## rutile O2Sn (space group P4_2/mnm)
PBEsol on HSE06 bands with spin–orbit coupling results
electron mobility averaged over all directions at room temperature: 345.3 cm² V⁻¹ s⁻¹
electron mobility in the ab plane at room temperature: 296.3 cm² V⁻¹ s⁻¹
electron mobility μe in the c direction at room temperature: 443.4 cm² V⁻¹ s⁻¹
experiment: electron mobility = 260 cm²/(V s) (approximate), electron mobility = 260 cm²/(V s) (single crystal, undoped), electron mobility = 240 cm²/(V s) (rutile, single crystal, 300 K, Hall mobility)

## AlF6MgRb (space group Imma)
r2SCAN+rVV10 results
magnetic moment per atom: 0.00 Bohr magnetons per atom

## Cs2SrCdBr6 (space group P-3m1)
r²SCAN results
Raman shift of the strongest line above 50 cm⁻¹: 147 cm^-1
absolute Raman efficiency of the dominant line at wavenumbers greater than 50 cm⁻¹: 153.9 10⁻⁹ per cm and steradian
total Raman efficiency S_tot for shifts above 50 cm⁻¹ without LO lines: 288.8 10⁻⁹ per cm and steradian
area of the most intense Raman band as a percentage of the total spectral area: 53 %
maximum zone-center phonon frequency without the nonanalytic correction: 185 cm^-1

## β-Li3Sb
DFT-LDA results
mean atomic volume: 16.4 Å³/atom
experiment: volume = 17.75 Å³/atom (diffraction)

## carbon in Al22Ga10In4N36
VASP (PBE+U) results
defect level position above Ev: 1.231 eV
log₁₀ of the hole capture rate constant: -9.26 cm³/s
temperature of the DLTS peak maximum: 633 K
radiative electron capture coefficient: 0.375 10⁻¹³ cm³/s

## AlBaF6Li (space group P-31c)
r²SCAN results
mean atomic volume: 14.0 Å³/atom
experiment: AlBaF6Li (P21/c): volume = 12.84 Å³/atom (296 K, diffraction)

## F4MgNa2 (space group Pbam), gap: HSE06, wavelength: 589, thickness: 500
an independent-particle absorption spectrum (r2SCAN, shifted to HSE06's gap) results
calculated optical absorption edge minus bandgap: 0.09 eV
polarization anisotropy of the absorption onset: 0.15 eV
absorption coefficient at 589 nm: 0.00 per μm
photovoltaic efficiency limit for an absorber thickness of 500 nm: 0.0 %
real part of the complex refractive index at 589 nm: 1.35
refractive-index anisotropy at 589 nm: 0.005

## BaS3 (space group P-42_1m), under biaxial strain of -3% in the (110) plane
GGA-PBEsol results
GH: 30.33 GPa
polycrystalline Young's modulus (Hill): 75.99 GPa
strain energy Es: 14.18 meV atom⁻¹
average in-plane normal stress (+ tensile, − compressive): -3.317 GPa
isotropic Poisson ratio (VRH): 0.253

## PbBrCl (space group P4/nmm)
r2SCAN+rVV10 results
ΔHf: -1.21 eV/atom

## Al3Sc (space group Pm-3m), using the RhAl3 cell parameters
GGA-PBEsol results
incompressibility: 174 GPa
experiment: unstrained Al3Sc (L1_2, Pm-3m): bulk modulus = 99 GPa (298 K)

## AgF6HgRb2 (space group I4/mmm)
r²SCAN results
ΔHf: -2.10 eV/atom

## CaO4S (space group Cmcm)
GGA-PBE results
incompressibility: 59 GPa
experiment: bulk modulus = 54 GPa (anhydrite)

## LiPt2Al (space group Fm-3m)
r²SCAN results
ρ: 13.27 g/cm³
ΔE vs. competing phases: 18 meV atom⁻¹
cohesive energy per atom: 5.13 eV/atom
density of states at the Fermi level: 0.48 per eV per atom

## Al3CoIr2 (space group P-3m1)
GGA-PBEsol results
alloy formation enthalpy from the Pm-3m parent compounds CoAl and IrAl: 4.021 meV atom⁻¹

## F8I2Pb5 (space group R3m)
r2SCAN, of the electrons alone results
double refraction: 0.034
refractive index: 2.102

## CsCl-type RuSi
GGA-PBEsol results
ρ: 8.695 g/cm³
⟨dNN⟩: 2.521 angstrom
length of lattice vector a: 2.911 angstrom
average distance from the Si site to its 8 nearest neighbors: 2.521 angstrom
experiment: density = 8.5 g/cm³ (β, B2), a = 2.9 Å (α, CsCl type)